Simulation summary

PbS (P63/mmc) by DFT-PBEsol => average volume per atom 26.0 Å3/atom; vs lab value: PbS (Fm-3m): volume = 25.91 Å³/atom (150 K, diffraction)
MgGeAsP (I212121), 1/1 SL by MACE-MPA-0 (machine-learned potential) => average volume per atom 23.8 Å3/atom
Li4SrSi2 (R-3m) by DFT-r2SCAN => average volume per atom 20.1 Å3/atom
SrZnSn (P63/mmc) by DFT-r2SCAN => average volume per atom 28.4 Å3/atom
chalcopyrite ZnSnAs2 by DFT-PBEsol => average volume per atom 25.1 Å3/atom; vs lab value: volume = 25.04 Å³/atom (diffraction)
BaZn4As3 (P4/mmm), without spin polarization by DFT-r2SCAN => average volume per atom 21.7 Å3/atom
GaAlWO6 (P-421m) by r²SCAN+rVV10 => average volume per atom 9.9 Å3/atom
RbNaSe2 (P63/mmc) by r²SCAN+rVV10 => average volume per atom 32.3 Å3/atom
zinc-blende InSb (F-43m) by revTPSS => average volume per atom 35.1 Å3/atom; vs lab value: volume = 33.98 Å³/atom (diffraction)
rhombohedral LaOF by r²SCAN+rVV10 => average volume per atom 16.4 Å3/atom; vs lab value: volume = 15.96 Å³/atom (diffraction)
Mn7Al10Pb2 (P4/nmm) by DFT-r2SCAN => average volume per atom 16.2 Å3/atom
rock-salt CaS by DFT-PBE => average volume per atom 23.5 Å3/atom; vs lab value: volume = 23.03 Å³/atom (diffraction)
Fe3CoPd4Ni4 (Pmm2), +1.6% biaxial strain in the (001) plane by DFT-r2SCAN => average volume per atom 12.7 Å3/atom
HgF4 (P21/c) by optB86b-vdW => average volume per atom 14.4 Å3/atom
NaN2 (P4/mmm) by DFT-r2SCAN => average volume per atom 12.6 Å3/atom
Cs2NaGaF6 (Fm-3m) by DFT-r2SCAN => average volume per atom 16.3 Å3/atom
1T-Nb2CS2 (P-3m1) by optB86b-vdW => average volume per atom 15.9 Å3/atom; vs lab value: volume = 15.82 Å³/atom (diffraction)
BaRh2Zn3 (Cmcm) by DFT-r2SCAN => average volume per atom 19.4 Å3/atom
L12 TiRh3 by DFT-r2SCAN => average volume per atom 13.9 Å3/atom; vs lab value: volume = 13.96 Å³/atom (diffraction)
Cu2ZnIn (Pnma) by DFT-r2SCAN => average volume per atom 14.6 Å3/atom
MnGeN2 (P-4m2) by DFT-PBEsol => average volume per atom 11.2 Å3/atom
KRhS2 (R-3m) by r²SCANh => average volume per atom 19.8 Å3/atom
NaBaRh4As4 (Cmmm) by r²SCAN+rVV10 => average volume per atom 20.3 Å3/atom
NaMgAs (P4/nmm), (001) biaxial strain, ε = -1% by PET-OMat-S (machine-learned potential) => average volume per atom 23.1 Å3/atom; vs lab value: unstrained NaMgAs (P4/nmm): volume = 23.26 Å³/atom (diffraction)
B2 AuZn (Pm-3m) by DFT-PBEsol => average volume per atom 15.3 Å3/atom; vs lab value: volume = 16.23 Å³/atom (diffraction)
La3Mg4Cu2 (P-62m) by DFT-PBE => average volume per atom 25.8 Å3/atom
U2Si (C2/m) by DFT-PBE => average volume per atom 19.4 Å3/atom
zinc-blende AlAs (F-43m), -2.4% biaxial strain in the (110) plane by DFT-r2SCAN => average volume per atom 22.1 Å3/atom; vs lab value: unstrained AlAs (F-43m): volume = 22.67 Å³/atom (diffraction)
ThReB4 (Cmmm) by DFT-r2SCAN => average volume per atom 11.2 Å3/atom
Ac2MgTl (Fm-3m) by DFT-PBE => average volume per atom 35.2 Å3/atom
YPtSb (F-43m) by PET-OMAD-S (machine-learned potential) => average volume per atom 23.2 Å3/atom; vs lab value: volume = 23.05 Å³/atom (diffraction)
CaRu2As2 (I4/mmm) by PET-OMAD-S (machine-learned potential) => average volume per atom 17.7 Å3/atom